Q: What does r2SCAN give for Ge2 Si1 in P6₃/mmc (lattice parameters set to Ni₂Si values)?
A: The mean distance to the nearest neighbour is 2.312 Å and the mean distance from the Ge site to its first shell of neighbours is 2.500 Å.

Q: What does PBEsol give for Ba2 Zn3 in P3̄m1?
A: The elastic constant C33 is 33.11 GPa, the elastic constant C44 is 3.82 GPa, the Drude plasma energy (mean over directions) is 3.523 eV, the Drude plasma energy (in the basal plane) is 3.912 eV, the resistivity times mean free path, ρλ (mean over directions) is 20.02 10⁻¹⁶ Ω m² and the resistivity times mean free path, ρλ (in the basal plane) is 18.11 10⁻¹⁶ Ω m².

Q: What does r2SCAN give for YMnCoSi2 in I-4m2?
A: The shear modulus is 77.0 GPa, the Young's modulus is 192 GPa, the Poisson ratio is 0.25, the density is 5.59 g/cm³, the hydrostatic bulk modulus is 127 GPa and the universal anisotropy index is 0.17.

Task: estimate the r2SCAN result for Cu3 Hf2 Zr3 in Immm.
Answer: resistivity times mean free path along worst axis 26.2 ×10⁻¹⁶ Ω m² and spin polarisation of current -17 %

Task: estimate the r2SCAN result for Li3N-type trisodium nitride.
Answer: mean Bader basin volume (Na) 12.6 Å³ and mean Bader basin volume (N) 41.7 Å³

Q: What does r2SCAN give for S3 Sc1 U1 in Cmcm (T/K = 300)?
A: The lattice thermal conductivity is 4.3 W/(m K), the isotopically pure lattice thermal conductivity is 4.4 W/(m K), the lattice thermal conductivity in 100 nm grains is 2.9 W/(m K), the lattice thermal diffusivity is 2.4 mm²/s, the isochoric heat capacity is 1.79 MJ/(m³ K) and the heat capacity weighted anharmonic linewidth percent of frequency is 1.3.

Task: estimate the r2SCAN+rVV10 result for Ga1 In2 Se4 in I4̄2m.
Answer: formation energy -0.6 eV per atom

Q: What does PBEsol give for beta-Mn-type Mo₃Al₂C (-1.5% equibiaxial strain in (110))?
A: The volume is 13 Å³ per atom.

Task: estimate the HSE06+BSE result for Ba2LaTaO6 in R-3 (-1.5% biaxial strain in the (11-20) plane) (remark: doubtful: the cells may differ in a second way, such as a distortion that only some of them made, so their differences needn't come from the stated change).
Answer: binding energy of the lowest direct exciton 0.612 eV

Task: estimate the r2SCAN+rVV10 result for Ba2 Hg1 P1 Sb1 in P2₁/m.
Answer: mean Bader basin volume (Ba) 30.2 Å³, mean Bader basin volume (Hg) 31.3 Å³, mean Bader basin volume (Sb) 49.1 Å³ and mean Bader basin volume (P) 35.2 Å³

Q: What does PBEsol+DMFT give for PdCuBiO in P4/nmm?
A: The largest lasting moment of a d shell in the paramagnet is 0.253 μB, the largest instantaneous moment of a d shell is 0.811 μB and the mass enhancement of the quasiparticles is 1.371.

Q: What does r2SCAN give for Ta1 Ti1 W3 in Cm?
A: The electrons per atom (filled shells, Ti 3d) is 2.9, the band centre from the Fermi level (filled shells, Ti 3d) is -1.51 eV, the electrons per atom (filled shells, Ta 5d) is 4.0, the band centre from the Fermi level (filled shells, Ta 5d) is -2.24 eV, the electrons per atom (filled shells, W 5d) is 5.0 and the band centre from the Fermi level (filled shells, W 5d) is -2.25 eV.

Q: What does PET-OMat-S (machine-learned potential) give for Ge4 Ni1 Pd2 Pt1 in Pm?
A: The bulk modulus is 125 GPa.

Q: What does r2SCAN+U give for I1 O8 P2 Pu1 in C2/m?
A: The volume is 19 Å³ per atom.

Task: estimate the r2SCAN + spin-orbit coupling result for Ag1 Au1 O4 Sr2 in C2/m.
Answer: undoped Seebeck coefficient (900 K) 8 μV/K

Q: What does r2SCAN give for SrHg2O2Cl2 in P21/c (at 300 K)?
A: The frequency below which heat is carried in 100 nm grains (50%) is 29 cm-1 and the frequency below which heat is carried in 100 nm grains (90%) is 106 cm-1.

Q: What does MACE-MPA-0 (machine-learned potential) give for lutetium orthotantalate in Cmc2₁?
A: The volume is 13 Å³ per atom.
Experimentally, LuTaO4 (P2/c) has a volume of 11.92 Å³/atom (diffraction).

Task: estimate the r2SCAN + spin-orbit coupling result for p-type transport in Mg3 Nb2 O8 in C2/m.
Answer: Seebeck coefficient at 900 K (doping 1e+18 per cm³) 822 μV/K, Seebeck coefficient at 900 K (doping 1e+19 per cm³) 624 μV/K, Seebeck coefficient at 900 K (doping 1e+20 per cm³) 425 μV/K and Seebeck coefficient at 900 K (doping 1e+21 per cm³) 224 μV/K

Task: estimate the r2SCAN result for an electron trapped by its own lattice distortion in Ba1 Bi2 O6 in P3̄1m (remark: no self-trapped carrier was found).
Answer: trapping energy 0.00 eV

Task: estimate the r2SCAN result for holmium thiophosphate in I4₁/acd (T/K = 600).
Answer: lattice thermal conductivity (a) 0.79 W/(m K), lattice thermal conductivity (b) 0.79 W/(m K) and lattice thermal conductivity (c) 0.86 W/(m K)

Task: estimate the r2SCAN+rVV10 result for Al2 As4 Sr3 in Pnnm.
Answer: elastic constant (C11) 49.5 GPa, elastic constant (C12) 36.0 GPa, elastic constant (C13) 30.1 GPa, elastic constant (C22) 103 GPa, elastic constant (C23) 33.8 GPa and elastic constant (C33) 109 GPa

Q: What does r2SCAN give for Mn2 P2 Zr1 in I4/mmm?
A: The bulk modulus is 135 GPa.

Q: What does PBE0 give for vacancy-ordered double perovskite cesium hexabromostannate(IV) (geometry: r2SCAN-rVV10)?
A: The theoretical band gap is 3.1 eV.

Q: What does r2SCAN give for Cu1 Fe1 Pt2 in R3̄m?
A: The unscreened plasma energy of free electrons is 6.99 eV, the least unscreened plasma energy over polarisations is 5.21 eV, the plasmonic quality −ε1/ε2 at 633 nm is 0.58, the sunlight absorbed by an opaque piece is 29 %, the daylight through a 10 nm film is 23 % and the width of hyperbolic range is 0.00 eV.

Task: estimate the r2SCAN+U+rVV10 result for Cl6 Mn1 Pb1 Tl2 in P1̄.
Answer: volume 28 Å³ per atom

Q: What does HSE06 + spin-orbit coupling give for holes in CsMo3S3 in P63/m?
A: The Seebeck coefficient at 900 K (doping 1e+18 per cm³) is -2 μV/K, the Seebeck coefficient at 900 K (doping 1e+19 per cm³) is -2 μV/K and the Seebeck coefficient at 900 K (doping 1e+20 per cm³) is -5 μV/K.

Q: What does r2SCAN+rVV10 give for Nb1 S4 Ti1 in C2/m?
A: The nearest neighbours (Ti–S) is 2.43 Å and the nearest neighbours (Nb–S) is 2.46 Å.

Q: What does r2SCAN with HSE06 band edges give for K on Li's site in K2LiGaF6 in Fm-3m (remark: further charges may be stable)?
A: The transition level above valence band (+1/0) is 2.15 eV and the transition level below conduction band (+1/0) is 6.88 eV.

Q: What does PBEsol give for the Bi2 La5 Sn2(1 0 0) surface in Cmce?
A: The work function is 3.8 eV.

Task: estimate the r2SCAN result for Ga1 Li1 S4 Zn2 in I4̄2m.
Answer: density 3.544 g/cm³, mean distance to the nearest neighbour 2.310 Å, lattice constant a 5.451 Å, lattice constant c 10.59 Å and mean distance from the S site to its 4 nearest neighbours 2.338 Å

Task: estimate the HSE06 result for double perovskite Ba₂TmRuO₆.
Answer: electronic permittivity 5.03, refractive index 2.24, birefringence 0.000, reflectance below the gap 0.147 and electronic polarisability 19.5 Å³ per formula unit

Q: What does r2SCAN give for Au1 Ba1 Cu5 P2 in P4/mmm?
A: The mean Bader basin volume (Ba) is 26.1 Å³, the mean Bader basin volume (Cu) is 12.3 Å³, the mean Bader basin volume (Au) is 19.8 Å³ and the mean Bader basin volume (P) is 22.1 Å³.